{"compound": "Pb4HgS5", "space_group": "I4/mmm", "method": "HSE06", "calculated VBM–CBM gap [eV]": 0.61}
{"compound": "BaNb2O6", "space_group": "C222_1", "lab value": "band gap 3.77 eV (powder, diffuse reflectance)", "method": "HSE06", "calculated VBM–CBM gap [eV]": 4.45}
{"compound": "Mn2Co2NiIrAl2", "space_group": "P-4m2", "method": "r2SCAN", "calculated VBM–CBM gap [eV]": 0.00}
{"compound": "In4Ga2P3As3", "space_group": "P3m1", "system": "at 1 GPa", "method": "r2SCAN50", "calculated VBM–CBM gap [eV]": 3.11}
{"compound": "PdCoSn6", "space_group": "R-3", "method": "HSE06", "calculated VBM–CBM gap [eV]": 0.00}
{"compound": "TiSi2C3", "space_group": "P3m1", "system": "at 20 GPa", "method": "HSE06", "calculated VBM–CBM gap [eV]": 2.00}
{"compound": "Hf2Si", "space_group": "Fddd", "method": "r2SCAN", "calculated VBM–CBM gap [eV]": 0.00}
{"compound": "NbCu2(1 1 0) slab", "space_group": "I4/mmm", "system": "9.6 Å film", "method": "HSE12s", "calculated VBM–CBM gap [eV]": 0.00}
{"compound": "C10H18O4Pb", "space_group": "P-1", "method": "r2SCAN+rVV10", "calculated VBM–CBM gap [eV]": 4.60}
{"compound": "CaCdF4", "space_group": "I41/amd", "system": "on the lattice of CaZnF4", "method": "HSE06", "calculated VBM–CBM gap [eV]": 6.68}
{"compound": "B3As2Sb", "space_group": "P3m1", "system": "-1.5% biaxial strain in the (10-10) plane", "method": "HSE06", "calculated VBM–CBM gap [eV]": 1.15}
{"compound": "Cs2TlLaF6", "space_group": "P2_1/c", "method": "r2SCAN", "calculated VBM–CBM gap [eV]": 5.51}
{"compound": "BeGeP2", "space_group": "I-42d", "method": "HSE06+D3", "calculated VBM–CBM gap [eV]": 1.51}
{"compound": "CdB2SiO6", "space_group": "R-3", "method": "DD-PBE0", "calculated VBM–CBM gap [eV]": 7.49}
{"compound": "Mg2CdZnS4", "space_group": "P3m1", "system": "+1.2% biaxial strain in the (0001) plane", "method": "TASK", "calculated VBM–CBM gap [eV]": 3.58}
{"compound": "RhCu2Ga", "space_group": "P4/mmm", "system": "+3% uniaxial strain along [110], other dimensions held", "method": "PBEsol", "calculated VBM–CBM gap [eV]": 0.00}
{"compound": "cubic perovskite BaTiO3", "lab value": "band gap 3.41 eV (thermal gap from high-temperature equilibrium conductivity (above 600 C), conductivity minimum vs PO2)", "method": "HSE06", "calculated VBM–CBM gap [eV]": 3.21}
{"compound": "cinnabar (HgS)", "space_group": "P3221", "system": "at 1 GPa", "lab value": "HgS (P3121) at ambient pressure: band gap 2.1 eV (red form)", "method": "DD-r2SCANH", "calculated VBM–CBM gap [eV]": 2.39}
{"compound": "BaCoSiO4", "space_group": "P63", "method": "HSE06+D3", "calculated VBM–CBM gap [eV]": 4.53}
{"compound": "MgTe", "space_group": "R-3m", "lab value": "MgTe (phase not stated): band gap 3.5 eV (approximate value)", "method": "r2SCAN+rVV10", "calculated VBM–CBM gap [eV]": 2.96}
{"compound": "ZrGe2O6", "space_group": "P-31m", "method": "G0W0 with spin-orbit coupling", "calculated VBM–CBM gap [eV]": 5.87}
{"compound": "Sr2SnF8", "space_group": "Cm", "method": "HSE06", "calculated VBM–CBM gap [eV]": 6.70}
{"compound": "Sb8S3", "space_group": "R-3m", "method": "HSE06", "calculated VBM–CBM gap [eV]": 0.00}
{"compound": "Mg2MoGa3", "space_group": "Cmcm", "method": "r2SCAN", "calculated VBM–CBM gap [eV]": 0.00}